## NbTaTe2I2 in Cm, gap: own, wavelength: 1385, thickness: 500
r²SCAN+rVV10 with independent particles and r²SCAN+rVV10's gap, at long wavelengths results
zero-frequency IPA refractive index n(0): 3.85
long-wavelength birefringence in the independent-particle approximation: 0.214

## cubic BAs, gap: HSE06, wavelength: 589, thickness: 500
r²SCAN with independent particles and HSE06's gap, at long wavelengths results
zero-frequency IPA refractive index n(0): 2.91
long-wavelength birefringence in the independent-particle approximation: 0.000
observed: refractive index 3.29 (at 657 nm, Fabry-Perot interference)

## AlLiF4 in Cccm, gap: HSE06, wavelength: 589, thickness: 500
r²SCAN with independent particles and HSE06's gap, at long wavelengths results
zero-frequency IPA refractive index n(0): 1.32
long-wavelength birefringence in the independent-particle approximation: 0.005

## BeSiO3 in Aem2, gap: G0W0, wavelength: 160, thickness: 500
r²SCAN with independent particles and G0W0's gap, at long wavelengths results
zero-frequency IPA refractive index n(0): 1.52
long-wavelength birefringence in the independent-particle approximation: 0.012